DFT results

Q: What does r2SCAN give for orthorhombic NbW₃ (space group Immm, No. 71) (at p = 6 GPa)?
A: The V/N is 16.0 Å³ per atom.

Q: What does r2SCAN+rVV10 give for the 237Np Mössbauer spectrum of Rb3NpSe4 (space group P2/c)?
A: The Np isomer shift relative to NpAl₂ is -13 mm/s.

Q: What does LDA give for rhombohedral Rb₃NbSeTe₃ (space group R3m, No. 160) (ε_biax = +1.2% in the (0001) plane)?
A: The V/N is 37.8 Å³ per atom.

Task: estimate the r2SCAN+U result for GeVO(PO4) (space group P-1).
Answer: stiffness coefficient c11 91.2 GPa, stiffness coefficient c12 -6.7 GPa, stiffness coefficient c13 21.2 GPa, stiffness coefficient c22 162 GPa, stiffness coefficient c23 5.5 GPa and stiffness coefficient c33 133 GPa

Q: What does r2SCAN+rVV10 give for tetragonal Cd₂SnS₄ (space group I4̄, No. 82)?
A: The tin electric field gradient (Vzz) is -1.21 ×10²¹ V/m², the quadrupole asymmetry parameter for tin is 0.00, the sulfur electric field gradient (Vzz) is 10.7 ×10²¹ V/m², the quadrupole asymmetry parameter for sulfur is 0.59, the magnitude of the S quadrupole coupling constant is 17.9 MHz and the S NQR frequency ν_NQR (highest line) is 9.47 MHz.

Task: estimate the r2SCAN+U result for Ni2FeSnO6 (space group R3).
Answer: stiffness coefficient c11 308 GPa, stiffness coefficient c12 165 GPa, stiffness coefficient c13 134 GPa, stiffness coefficient c33 277 GPa, stiffness coefficient c44 70.7 GPa and stiffness coefficient c14 -1.9 GPa

Q: What does r2SCAN+rVV10 give for Ba3GdLuS6 (space group R-3c)?
A: The total magnetic moment per atom is 0.64 Bohr magnetons per atom.

Q: What does r2SCAN+U shifted to the HSE06 gap give for low-temperature tetragonal (LTT) Nd₂NiO₄?
A: The ordinary refractive index at 589 nm is 2.14 and the c-axis refractive index at 589 nm is 2.21.

Q: What does r2SCAN give for InN (indium nitride)?
A: The shear modulus G is 56.7 GPa, the Young's modulus E is 150 GPa, the Poisson coefficient is 0.32, the mass density is 6.86 g cm⁻³, the bulk modulus of elasticity is 140 GPa and the AU is 0.07.
When it is measured, the density is 6.89 g/cm³ (298 K, Archimedean displacement) and the bulk modulus is 125.5 GPa (wurtzite, fitted with unusually high pressure derivative 12.7, angle-dispersive X-ray diffraction).

Task: estimate the r2SCAN+rVV10 result for a MgAg(110)/hexagonal GaN(112̄0) stack (remark: this method failed a lab check: work of separation).
Answer: W_sep 2.11 J m-2

Task: estimate the PET-OMAD-S (machine-learned potential) result for monoclinic Pt₂Ge₂TeS (space group P2₁, No. 4) (at p = 20 GPa).
Answer: lowest ω_opt(Γ) (< 0 if imaginary) 85.47 cm⁻¹

Q: What does PET-OMAD-S (machine-learned potential) give for Ir (iridium) (uniaxial strain ε = -1.5% along [111])?
A: The V/N is 13.9 Å³ per atom.
In experiments on unstrained Ir (Fm-3m), the volume is 14.15 Å³/atom (diffraction).

Task: estimate the PET-OMat-S (machine-learned potential) result for tetragonal Ti₃Zn₂Ga (space group P4/mmm, No. 123) (+1.5% biaxial strain parallel to (001), zero out-of-plane strain).
Answer: lowest ω_opt(Γ) (< 0 if imaginary) 98.24 cm⁻¹

Q: What does r2SCAN give for orthorhombic Nb₆Pd₅Au (space group Immm, No. 71)?
A: The per-atom electron population of the occupied Nb(4d) states is 4.2, the centroid of the occupied Nb 4d PDOS (EF = 0) is -2.21 eV, the per-atom electron population of the occupied Pd(4d) states is 9.1, the centroid of the occupied Pd 4d PDOS (EF = 0) is -3.69 eV, the per-atom electron population of the occupied Au(5d) states is 9.5 and the centroid of the occupied Au 5d PDOS (EF = 0) is -5.53 eV.

Q: What does HSE06 give for an Al-on-Ga substitution complexed with a Li-on-Zn substitution in monoclinic InGaZnO₄ (IGZO) (space group P2/m, No. 10) (alloy in an ordered configuration)?
A: The donor level (0/+1) above Ev is 0.23 eV, the donor level (0/+1) below Ec is 2.75 eV, the acceptor level (-1/0) above Ev is 0.48 eV and the acceptor level (-1/0) below Ec is 2.50 eV.

Q: What does r2SCAN with HSE06 band edges give for an interstitial H atom in triclinic InGa₃O₆ (space group P1̄, No. 2) (under the most favorable growth conditions for the defect)?
A: The ΔEf(q = +1) with the Fermi energy at the VBM is -2.23 eV and the ΔEf(q = 0) with the Fermi energy at the VBM is 1.50 eV.

Q: What does PET-OMat-S (machine-learned potential) give for orthorhombic CrNb₂CN₂ (space group Immm, No. 71) (+3% biaxial strain parallel to (010), zero out-of-plane strain)?
A: The highest zone-center phonon frequency of the computed cell is 652.7 cm⁻¹, the E_strained − E_unstrained is 28.58 meV/atom and the ⟨σ∥⟩ (tension positive) is 12.63 GPa.

Task: estimate the PBEsol result for tetragonal PdAgZn (space group I4mm, No. 107).
Answer: bulk modulus B0 140 GPa

Task: estimate the r2SCAN+rVV10 result for triclinic CH₅N₅O₆PbS (space group P1̄, No. 2).
Answer: lead electric field gradient (Vzz) -40.7 ×10²¹ V/m², quadrupole asymmetry parameter for lead 0.36, carbon electric field gradient (Vzz) 2.70 ×10²¹ V/m², quadrupole asymmetry parameter for carbon 0.40, sulfur electric field gradient (Vzz) 20.7 ×10²¹ V/m² and quadrupole asymmetry parameter for sulfur 0.43

Task: estimate the r2SCAN+rVV10 shifted to the HSE06 gap result for orthorhombic Ta₃I₇ (space group Cmce, No. 64).
Answer: refractive index in the long-wavelength limit 2.84, ε_inf 8.05, index of refraction at 589 nm 2.02, long-wavelength refractive-index anisotropy 0.130, birefringence at 589 nm 1.965 and direct absorption onset at α = 1 μm⁻¹ 1.33 eV

Q: What does r2SCAN give for pyrite-type MgTe2 (space group Pa-3)?
A: The shear modulus G is 25 GPa and the Young's modulus E is 63 GPa.

Q: What does r2SCAN give for hexagonal CsMo₃S₃ (space group P6₃/m, No. 176)?
A: The V/N is 24.3 Å³ per atom.

Task: estimate the WC result for hexagonal ZrCu₂Ga (space group P6₃/mmc, No. 194) (remark: doubtful: it includes the strain energy of another functional's geometry).
Answer: formation enthalpy -0.37 eV per atom

Q: What does SOGGA give for Cd5S2SeTe2 (space group C2/m)?
A: The calculated band gap is 0.00 eV.

Q: What does MACE-MPA-0 (machine-learned potential) give for hexagonal TiSiC₂ (space group P6₃mc, No. 186) (uniaxial strain ε = +0.75% along [112̄0])?
A: The V/N is 11.9 Å³ per atom.

Task: estimate the LDA result for rhombohedral NiCoSe₂ (space group R3̄m, No. 166).
Answer: total magnetic moment per atom 0.13 Bohr magnetons per atom

Q: What does r2SCAN give for a Nb₃Rh/c-BN(110) Schottky junction?
A: The specific interfacial energy is 3.80 J m-2.

Q: What does r2SCAN give for Cd9In14GeS32 (space group R3m)?
A: The total magnetic moment per atom is 0.00 Bohr magnetons per atom.

Q: What does Boltzmann equation in r2SCAN give for hexagonal NaNbO₂ (space group P6₃/mmc, No. 194) (temperature: 300)?
A: The mean κ_lat at T = 300 K obtained by solving the phonon Boltzmann equation with r2SCAN force constants is 30.85 W/mK, the lattice thermal conductivity along the least conductive direction at 300 K (r2SCAN) is 8.80 W/mK, the lattice thermal conductivity anisotropy κ_max/κ_min at 300 K (r2SCAN) is 4.8, the mode-averaged phonon linewidth normalized by frequency at 300 K with the r2SCAN meta-GGA is 0.9 % and the off-diagonal share of the lattice thermal conductivity at 300 K from r2SCAN Boltzmann transport is 0.38 %.

Task: estimate the r2SCAN result for monoclinic Ge₂Ta₂O₈(SO₄) (space group Cc, No. 9).
Answer: convex hull distance ΔE_hull 5 meV/atom, cohesive energy 5.77 eV per atom, mass density 4.60 g cm⁻³ and spin-orbit-corrected formation energy per atom -2.195 eV per atom

Task: estimate the revPBE result for monoclinic LaVI₅O₁₆ (space group P2₁/c, No. 14).
Answer: formation enthalpy -0.78 eV per atom

Q: What does r2SCAN give for tetragonal La₂RhGa₁₂ (space group P4/nbm, No. 125)?
A: The bare plasma frequency ωpl is 3.30 eV, the root-mean-square Fermi velocity is 6.57 ×10⁵ m/s, the ρ0 × λ is 31.6 ×10⁻¹⁶ Ω m², the ωp,min is 2.04 eV, the Drude plasma energy (maximum over directions) is 3.78 eV and the product of bulk resistivity and mean free path (ρ0λ) along the optimal axis is 24.3 ×10⁻¹⁶ Ω m².